Computed values

Al1 As1 B1 N1 (R3m, #160), uniaxially strained by -1% along [0001] by PBE+rVV10L → calculated minimum direct band gap 0.632 eV
ordered CsI0.5Br2.5 (R-3m, #166) by r2SCAN+rVV10 → crystal density 4.43 g/cc, formation energy with respect to competing phases 2 meV atom⁻¹, cohesion energy 2.42 eV per atom
monteponite (CdO) by DFT (PBEsol) → volume 13 Å^3/atom; vs experimental value: volume 12.94 Å³/atom (diffraction)
Au1 Li2 Zn1 (F-43m, #216) by r2SCAN meta-GGA → formation energy -0.4 eV per atom
Be1 N1 Ti2 Zr1 (Cmcm, #63) by r2SCAN meta-GGA → rigidity modulus 96 GPa, Young's modulus (Y) 237 GPa
Mn6 Ni1 Si1 Ti4 (P-3m1, #164), double counting: fixed, kelvin: 600 by PBEsol+DMFT at 600 K with a fixed double counting, paramagnetic → DMFT gap in the paramagnetic phase 0.0 eV, DMFT mass enhancement 1/Z 2.2, DMFT-calculated electronic heat capacity coefficient per f.u. 57.3 mJ/(mol K²), largest long-lived local moment along one axis in paramagnetic DMFT 1.4 μ_B, largest instantaneous local magnetic moment along one axis from DMFT 2.47 μ_B
Li2Pt3Cd7 (P-3m1) by r2SCAN, for the best-conducting or the mean polarisation → lowest plasmon energy for the most conductive or the average polarisation 10.71 eV
Ni1 Si2 Zr6 (I4/m, #87) by r2SCAN meta-GGA → volume 19 Å^3/atom
rutile GeO2 (P42/mnm, #136), +4.5% biaxial (100) strain at constant perpendicular cell length by DFT (PBEsol) → elastic strain energy 61.88 meV atom⁻¹, average in-plane stress (tensile positive) 21.25 GPa
C1 N1 Na1 O1 (R3m, #160), biaxially strained by +2% in the (0001) plane by GLLB-SC → mh* (harmonic average over directions) 2.438 m₀
C2 Li2 O4 (C2/m, #12) by HSE06 hybrid DFT → calculated smallest direct band-gap energy Eg,dir 4.85 eV
Au5 Cd1 Gd1 (I-4m2, #119) by r2SCAN meta-GGA → magnetization M 1.0 μB/atom
Pb1 S13 Sn2 (Cm, #8) by r2SCAN+rVV10 → crystal density 3.61 g/cc, formation energy with respect to competing phases 104 meV atom⁻¹, cohesion energy 3.31 eV per atom
Mo1 Se1 Ta1 (P4/nmm, #129) by optB86b-vdW → formation energy -0.3 eV per atom
I6 K2 Sn1 Sr1 (C2, #5) by r2SCAN meta-GGA → volume 48 Å^3/atom
Al1 Li1 Si1 (P4/nmm, #129) by DFT (PBEsol) → volume 17 Å^3/atom; vs experimental value: Al1 Li1 Si1 (F-43m): volume 17.38 Å³/atom (diffraction)
Lu2PuB2 (P-6m2) by DFT (PBE) → magnetization M 0.0 μB/atom
ordered W0.8Mo0.2N (P-6m2, #187), +3% axial strain along [0001] at fixed cross-section by DFT (PBEsol) → calculated VBM–CBM gap 0.0 eV
Bi2 Br1 La1 S4 (C2/m, #12) by r2SCAN+rVV10 → crystal density 6.04 g/cc, formation energy with respect to competing phases 80 meV atom⁻¹, cohesion energy 4.01 eV per atom
Cs2 F1 N1 O3 (Cm, #8) by G0W0@r2SCAN → calculated difference between the direct and fundamental G0W0 band gaps without excitonic effects 0.00 eV
SnCuS2 (P4mm), sheet, 1 layer by rev-vdW-DF2 (remark: doubtful) → cleavage energy Ecl 0.5 J/m2
Ir1 Te2 (C2/m, #12) by r2SCAN, from the optical spectrum → ħω_p (Drude) 2.10 eV; vs experimental value: Ir1 Te2 (P-3m1): plasma energy 4.84 eV (roughly, in the basal plane, at 300 K, by optical reflectance, on a single crystal)
Mo1 Se2 Te2 W1 (P-6m2, #187) by rev-vdW-DF2 → calculated VBM–CBM gap 0.8 eV
YNiSb (F-43m), +3% uniaxial strain along [001] by HSEsol → calculated minimum direct band gap 1.492 eV
ordered Hg0.5Cd0.5Se (P3m1, #156) by PBE+D4 → calculated VBM–CBM gap 0.0 eV
CsLaS2 (P63/mmc) by HSE06 hybrid DFT → calculated smallest direct band-gap energy Eg,dir 3.73 eV
Mn1 Ni1 O6 U1 (P312, #149) by r2SCAN+U → crystal density 7.51 g/cc
SrHfBiSb5 (P4/mmm) by PET-OMat-S (machine-learned potential) → volume 28 Å^3/atom
Al3 Co1 Rh1 (P3m1, #156) by DFT (PBEsol) → N(E) within ~0.2 eV of EF 0.691 states/eV per atom, shear modulus (VRH average) 71.99 GPa, Hill Young's modulus EH 186.7 GPa, C11 242.9 GPa, C12 109.8 GPa, C13 91.86 GPa
cooperite (PtS), uniaxially strained by +1.5% along [001] by PET-OMAD-S (machine-learned potential) → volume 18 Å^3/atom; vs experimental value: unstrained PtS (P42/mmc): volume 18.36 Å³/atom (diffraction)
K3 P1 (P-3c1, #165) by HSEsol → calculated VBM–CBM gap 0.8 eV
Ac1 Be1 H1 Sn1 (P3m1, #156) by r2SCAN meta-GGA → magnetization M 0.0 μB/atom